{"compound": "NaAgGa2Se4", "space_group": "I-4", "system": "element: Ag", "method": "a learned potential, harmonic, on a structure that the potential relaxed and DFT didn't", "edge ratio ν_high/ν_low of the lowest-lying vibrational band gap predicted by an ML potential (1 for a gapless spectrum)": 1.08, "ZPE (MLIP) [meV per atom]": 28.1, "vibrational entropy at 298 K by a learned potential [J/(mol K)]": 311.2, "average vibrational frequency of Ag from a machine-learning potential [cm-1]": 69, "rms displacement of Ag along one axis at 298 K from a machine-learned potential [Å]": 0.186}
{"compound": "AlB2-type ZrB2", "space_group": "P6/mmm", "system": "at p = 2.5 GPa", "method": "PET-OMAD-S (machine-learned potential)", "lowest zone-center optical phonon frequency (negative if imaginary) [cm-1]": 448.2, "mean linear expansion coefficient α at 300 K [ppm/K]": 5.601, "CTE perpendicular to c at 300 K [ppm/K]": 3.706, "linear expansion coefficient α_∥c at 300 K [ppm/K]": 9.389, "thermodynamic Grüneisen parameter γ_th at 300 K": 1.392, "molar heat capacity at constant pressure and 300 K [J/(mol K)]": 49.62, "experimental value": "ZrB2 (AlB2 type (C32), P6/mmm) at ambient pressure: linear thermal expansion coefficient 5.9 10⁻⁶/K (ceramic); ZrB2 (P6/mmm) at ambient pressure: linear thermal expansion coefficient 6.6 10⁻⁶/K (polycrystal, in the basal plane, 298 to 1023 K, high-temperature X-ray diffraction), heat capacity 48.24 J/(mol K) (298.15 K, adiabatic calorimetry); ZrB2 (hexagonal, P6/mmm) at ambient pressure: linear thermal expansion coefficient 5.9 10⁻⁶/K (along c, 298 to 1273 K)"}
{"compound": "CaLa", "space_group": "P4/mmm", "method": "GGA-PBEsol", "mean linear expansion coefficient α at 300 K [ppm/K]": 7.251, "thermodynamic Grüneisen parameter γ_th at 300 K": 0.457, "molar heat capacity at constant pressure and 300 K [J/(mol K)]": 51.42, "standard entropy at 298.15 K [J/(mol K)]": 102.74}
{"compound": "tetragonal intermetallic BaPtSn3", "space_group": "I4mm", "method": "PBEsol, quasi-harmonic to first order, at constant pressure, with the electrons' part, if any", "isobaric heat capacity C_p at 300 K (PBEsol) [J/(mol K)]": 125.5}
{"compound": "wurtzite BN", "method": "GGA-PBEsol", "mean linear expansion coefficient α at 300 K [ppm/K]": 1.643, "thermodynamic Grüneisen parameter γ_th at 300 K": 0.831, "molar heat capacity at constant pressure and 300 K [J/(mol K)]": 16.318, "standard entropy at 298.15 K [J/(mol K)]": 6.818, "experimental value": "linear thermal expansion coefficient 2.7 10⁻⁶/K (wurtzite (w-BN)), heat capacity 16.51 J/(mol K) (w-BN (wurtzite), 300 K); BN (phase not stated): standard entropy 3.54 cal/(mol K) (298 K)"}
{"compound": "L12 Al3Sc", "space_group": "Pm-3m", "system": "at p = 10 GPa", "method": "GGA-PBEsol", "lowest zone-center optical phonon frequency (negative if imaginary) [cm-1]": 278.9, "mean linear expansion coefficient α at 300 K [ppm/K]": 8.334, "thermodynamic Grüneisen parameter γ_th at 300 K": 1.402, "molar heat capacity at constant pressure and 300 K [J/(mol K)]": 87.28, "standard entropy at 298.15 K [J/(mol K)]": 81.76, "experimental value": "Al3Sc (Pm-3m) at ambient pressure: linear thermal expansion coefficient 16 10⁻⁶/K (polycrystal, 298 to 1173 K, push-rod dilatometry)"}
{"compound": "perovskite VHoO3", "system": "element: O", "method": "r2SCAN, harmonic, at constant volume", "constant-volume heat capacity at 298 K (r2SCAN, harmonic approximation) [J/(mol K)]": 96.5}
{"compound": "monoclinic magnesium aluminum sulfide (MgAl2S4)", "space_group": "Pc", "method": "PBEsol, harmonic, at constant volume", "PBEsol harmonic phonon heat capacity C_V at 298 K [J/(mol K)]": 148.4}
{"compound": "monoclinic sodium scandium indium sulfide (Na3Sc2InS6)", "space_group": "C2/m", "method": "PET-OMAD-S (machine-learned potential)", "mean linear expansion coefficient α at 300 K [ppm/K]": 17.21, "thermodynamic Grüneisen parameter γ_th at 300 K": 1.346, "molar heat capacity at constant pressure and 300 K [J/(mol K)]": 283.0, "standard entropy at 298.15 K [J/(mol K)]": 360.2}
{"compound": "rhombohedral copper gallium fluoride (CuGaF6)", "space_group": "R-3", "method": "harmonic phonons (r2SCAN, with PBEsol's Born charges)", "r2SCAN vibrational entropy at 298 K [J/(mol K)]": 164.8, "lowest wavenumber of the cell-doubling phonons calculated with r2SCAN (negative if imaginary) [cm-1]": 90, "highest q = 0 phonon frequency from the analytic part of the r2SCAN dynamical matrix [cm-1]": 621, "phonon DOS centroid (r2SCAN) [cm-1]": 313, "r2SCAN ZPE [meV per atom]": 58.3, "frequency of the most unstable phonon mode from r2SCAN (negative, or 0 if all modes are stable) [cm-1]": 0}
{"compound": "hexagonal intermetallic SrCuBi", "space_group": "P63/mmc", "system": "element: Sr", "method": "a learned potential, harmonic, on a structure that the potential relaxed and DFT didn't", "edge ratio ν_high/ν_low of the lowest-lying vibrational band gap predicted by an ML potential (1 for a gapless spectrum)": 1, "ZPE (MLIP) [meV per atom]": 18.7, "vibrational entropy at 298 K by a learned potential [J/(mol K)]": 136.5, "average vibrational frequency of Sr from a machine-learning potential [cm-1]": 103, "rms displacement of Sr along one axis at 298 K from a machine-learned potential [Å]": 0.105}
{"compound": "monoclinic potassium sodium platinum arsenide (KNaPtAs2)", "space_group": "P21/c", "method": "PET-MAD, harmonic, at constant volume, on a structure that the potential relaxed and DFT didn't", "lattice specific heat C_v at 298 K (harmonic phonons, ML potential) [J/(mol K)]": 119.5}
{"compound": "rock-salt CsBr", "space_group": "Fm-3m", "method": "GGA-PBE", "mean linear expansion coefficient α at 300 K [ppm/K]": 43.50, "thermodynamic Grüneisen parameter γ_th at 300 K": 1.667, "molar heat capacity at constant pressure and 300 K [J/(mol K)]": 52.82, "standard entropy at 298.15 K [J/(mol K)]": 120.52, "experimental value": "CsBr (Pm-3m): Grüneisen parameter 1.93 (298.15 K, thermodynamic), heat capacity 52.9 J/(mol K) (298 K), standard entropy 113.1 J/(mol K) (298 K); CsBr (cubic, Pm-3m): linear thermal expansion coefficient 48 10⁻⁶/K (single crystal)"}
{"compound": "TlCuS", "space_group": "P4/nmm", "system": "element: Cu", "method": "a learned potential, harmonic, on a structure that the potential relaxed and DFT didn't", "edge ratio ν_high/ν_low of the lowest-lying vibrational band gap predicted by an ML potential (1 for a gapless spectrum)": 1.2, "ZPE (MLIP) [meV per atom]": 21.5, "vibrational entropy at 298 K by a learned potential [J/(mol K)]": 138.9, "average vibrational frequency of Cu from a machine-learning potential [cm-1]": 95, "rms displacement of Cu along one axis at 298 K from a machine-learned potential [Å]": 0.158, "experimental value": "standard entropy 132.4 J/(mol K) (298 K, EMF of cells with a Cu+ solid electrolyte)"}
{"compound": "rhombohedral lithium rhodium selenide (LiRhSe2)", "space_group": "R3m", "method": "PBEsol, harmonic", "ratio of upper to lower edge frequency of the lowest phonon band gap (PBEsol, 1 if no gap)": 1.1, "zero-point vibrational energy calculated with PBEsol [meV per atom]": 37.7, "vibrational entropy at 298 K (PBEsol) [J/(mol K)]": 116.0, "PBEsol harmonic phonon heat capacity C_V at 298 K [J/(mol K)]": 91.2}
{"compound": "NbP", "space_group": "I41md", "method": "PET-OMAD-S (machine-learned potential)", "mean linear expansion coefficient α at 300 K [ppm/K]": 6.773, "thermodynamic Grüneisen parameter γ_th at 300 K": 1.542, "molar heat capacity at constant pressure and 300 K [J/(mol K)]": 43.68, "standard entropy at 298.15 K [J/(mol K)]": 45.60}
{"compound": "gallium antimonide (GaSb)", "method": "PET-OMAD-S (machine-learned potential)", "mean linear expansion coefficient α at 300 K [ppm/K]": 6.760, "thermodynamic Grüneisen parameter γ_th at 300 K": 0.699, "molar heat capacity at constant pressure and 300 K [J/(mol K)]": 47.88, "standard entropy at 298.15 K [J/(mol K)]": 78.62, "experimental value": "linear thermal expansion coefficient 6.02 10⁻⁶/K (zincblende, 300 K), Grüneisen parameter 0.75 (high-temperature value, thermal expansion), heat capacity 48.5 J/(mol K) (298.15 K), standard entropy 75 J/(mol K) (zincblende, 298 K)"}
{"compound": "tetragonal mercury beryllium chloride (HgBeCl4)", "space_group": "P42/m", "method": "a learned potential, harmonic, on a structure that the potential relaxed and DFT didn't", "edge ratio ν_high/ν_low of the lowest-lying vibrational band gap predicted by an ML potential (1 for a gapless spectrum)": 1.03, "ZPE (MLIP) [meV per atom]": 40.3, "vibrational entropy at 298 K by a learned potential [J/(mol K)]": 230.4}
{"compound": "YBiCl6", "space_group": "P-3", "method": "PBEsol, harmonic", "ratio of upper to lower edge frequency of the lowest phonon band gap (PBEsol, 1 if no gap)": 1, "zero-point vibrational energy calculated with PBEsol [meV per atom]": 29.3, "vibrational entropy at 298 K (PBEsol) [J/(mol K)]": 282.4, "PBEsol harmonic phonon heat capacity C_V at 298 K [J/(mol K)]": 188.8}
{"compound": "B2 AlPd", "space_group": "Pm-3m", "method": "PBEsol, harmonic, at constant volume", "PBEsol harmonic phonon heat capacity C_V at 298 K [J/(mol K)]": 46.2}
{"compound": "ScRhH3", "space_group": "Cmcm", "method": "r2SCAN, harmonic", "r2SCAN ratio of the top to the bottom of the first phonon gap (1 if gapless)": 2.47, "r2SCAN ZPE [meV per atom]": 132.0, "r2SCAN vibrational entropy at 298 K [J/(mol K)]": 68.5}
{"compound": "B1 CaS", "system": "at p = 4 GPa", "method": "PET-OMAD-S (machine-learned potential)", "mean linear expansion coefficient α at 300 K [ppm/K]": 11.76, "thermodynamic Grüneisen parameter γ_th at 300 K": 1.505, "molar heat capacity at constant pressure and 300 K [J/(mol K)]": 46.12, "standard entropy at 298.15 K [J/(mol K)]": 52.84, "experimental value": "CaS (Fm-3m) at ambient pressure: linear thermal expansion coefficient 14.7 10⁻⁶/K (273 to 1123 K), heat capacity 11.32 cal/(mol K) (295 K), standard entropy 13.5 cal/(mol K) (crystalline solid, 298.15 K, low-temperature calorimetry)"}
{"compound": "ZnZrN2", "space_group": "P63/mmc", "method": "PBEsol, quasi-harmonic to first order, at constant pressure", "isobaric heat capacity C_p at 300 K (PBEsol) [J/(mol K)]": 78.0}
{"compound": "delafossite InCuO2", "space_group": "R-3m", "method": "GGA-PBEsol", "mean linear expansion coefficient α at 300 K [ppm/K]": 3.388, "thermodynamic Grüneisen parameter γ_th at 300 K": 0.523, "molar heat capacity at constant pressure and 300 K [J/(mol K)]": 80.84, "standard entropy at 298.15 K [J/(mol K)]": 97.76}